## orthorhombic germanium disulfide
r2SCAN and r2SCAN+rVV10 results
high-frequency relative permittivity: 4.84
ε_ion: 2.17
refractive index n: 2.20
optical birefringence: 0.195
below-gap reflectance: 0.140
electronic part of the polarisability (α_el): 10.2 Å³ per formula unit
expt.: refractive index 2.3 (orthorhombic, single crystal, greatest principal value, yellow light)

## tetragonal Hf5IrRu4 in P4/mmm
r2SCAN meta-GGA results
product of resistivity and electron mean free path along the least favourable axis: 28.3 ×10⁻¹⁶ Ω m²

## rhombohedral AlF6La in R-3m
r2SCAN meta-GGA results
Bader volume averaged over La sites: 17.2 Å3
Bader volume averaged over Al sites: 3.0 Å3
Bader volume averaged over F sites: 12.0 Å3

## rhombohedral Cr3FeO8Zn2 in R-3m
r2SCAN+U results
G: 77.3 GPa
elastic modulus: 205 GPa
Poisson's ratio: 0.32
density: 5.35 g/cm³
bulk modulus (K): 195 GPa
universal anisotropic index: 0.26

## rhombohedral CaGaPd4Sn2 in R-3m
r2SCAN meta-GGA results
unscreened Drude plasma energy: 6.02 eV
lowest of the three principal unscreened plasma energies: 4.69 eV
lowest bulk plasmon energy: 11.98 eV
plasmonic figure of merit −ε′/ε″ at 633 nm: 0.53
opaque-surface solar absorptance α_sol: 34 %
luminous transmittance T_lum for a 10 nm thin film: 39 %

## monoclinic AgCs3F8Rb4 in C2/m
r2SCAN meta-GGA results
conduction-band effective mass: 0.66 m_e

## rhombohedral B2CaHfO6 in R-3c, (0001) biaxial strain, ε_∥ = -3.6%, ε_⊥ = 0
r2SCAN meta-GGA results
lowest zone-centre optic mode frequency (negative when imaginary): 26.31 cm^-1
⟨ε_∞⟩: 3.229
direction-averaged n(0): 1.797
Δn (n_e − n_o): -0.089

## amorphous Si0.8Ga0.2O1.9 on GaAs
r2SCAN with hybrid band edges results
remark: a learned potential made the glass; this method failed its lab check
conduction band step from GaAs to Si0.8Ga0.2O1.9: 2.78 eV
valence band step from Si0.8Ga0.2O1.9 to GaAs: 4.208 eV

## orthorhombic BiRh2Sn in Pmc21
r2SCAN meta-GGA results
remark: metallic, and in good metals electrons carry most of the heat
K/μ: 2.38
v_l: 4.20 km/s
shear wave velocity: 2.18 km/s
average acoustic velocity: 2.44 km/s
Θ_D: 270 K
theoretical minimum κ_L: 0.66 W/m-K

## cubic CoPtSc2 in Fm-3m
r2SCAN meta-GGA results
colour parameter L*: 74
CIE 1976 a* coordinate: 0.00
CIE b*: 9
C* (CIELAB color): 9

## orthorhombic Ag3Sn (100) deposited on cubic ZnRh2O4 (111)
r2SCAN+rVV10 results
shortest interfacial contact distance: 2.11 Å
interfacial dipole energy: 0.442 eV

## orthorhombic chromium antimony trisulfide in Pnma
r2SCAN+rVV10 results
formation energy: -0.71 eV/atom

## rock salt cadmium telluride in Fm-3m, (111) in-plane biaxial strain of -1.5%
HSE06 hybrid DFT results
atomic volume: 27.6 A^3/atom
expt.: unstrained CdTe (F-43m): volume 34.01 Å³/atom (diffraction)

## MnAuF3 in P1
r2SCAN+U results
remark: the magnetic order is undecided
maximum atomic magnetic moment μ_max: 4.00 μ_B
net magnetization: 0.68 T
Fermi-level spin polarization magnitude: 16 %
E(lowest non-FM order) − E(FM): 0.0 meV per magnetic atom

## La2YTaO7 in Cmcm
r2SCAN meta-GGA results
average Bader charge of La: 2.15 e
average Bader charge of Y: 2.28 e
average Bader charge of Ta: 3.03 e
average Bader charge of O: -1.37 e

## kermesite (Sb2OS2) in P-1, N on O's site, site 2i at 0.07 0.91 0.07
r2SCAN+rVV10 with HSE06 band edges results
ZPL energy for electron capture by the 0 charge state: 1.44 eV
Franck–Condon relaxation energy on electron trapping by the 0 charge state: 0.30 eV
average phonon energy for electron capture in charge state 0: 41 meV
lower bound on the HR factor for electron capture at charge 0: 7.5
vertical emission energy for radiative electron capture by the 0 state: 1.13 eV

## Co2FeGa in Fm-3m
r2SCAN meta-GGA results
Re(ε) at 633 nm: 9.5
absorptive part ε_2 of the complex permittivity for 633 nm light: 38

## orthorhombic H5Li2Mn in Pmn21
r2SCAN meta-GGA results
nearest-neighbour Mn–H distance: 1.58 Å
nearest-neighbour Li–H distance: 1.96 Å

## W3Mn in Fm-3m
DFT (PBEsol) results
total magnetic moment per atom: 0.17 Bohr magnetons per atom

## monoclinic O7Si2VZr in C2, T = 300 K
r2SCAN+U results
lattice thermal conductivity κ_L: 7.5 W/m-K
lattice thermal conductivity κ_l in the absence of isotopic disorder: 7.6 W/m-K
lattice thermal conductivity including grain-boundary scattering (100 nm grains): 4.8 W/m-K
lattice thermal diffusivity: 3.2 mm²/s
constant-volume heat capacity: 2.37 MJ/(m³ K)
heat-capacity-weighted mean anharmonic linewidth relative to frequency (%): 1.9

## monoclinic O6PuRa2Sr in P21/c
HSE06 hybrid DFT results
calculated minimum direct band gap: 2.85 eV

## NiIBr4 in C2/c
r2SCAN+U+rVV10 results
electronic density of states N(E_F) with SO coupling: 0.41 per eV per atom

## orthorhombic BaSe4Tm2 in Pnma, T = 300 K
r2SCAN+rVV10 results
cubic anharmonic force as a percentage of the harmonic force at classical thermal displacements: 18
% of heat-carrying phonon scattering from 4ph processes: 5
coherence contribution to lattice thermal conductivity in percent: 6

## trigonal Ag3Li4Sb2 in P3m1
r2SCAN meta-GGA results
atomic volume: 18.1 A^3/atom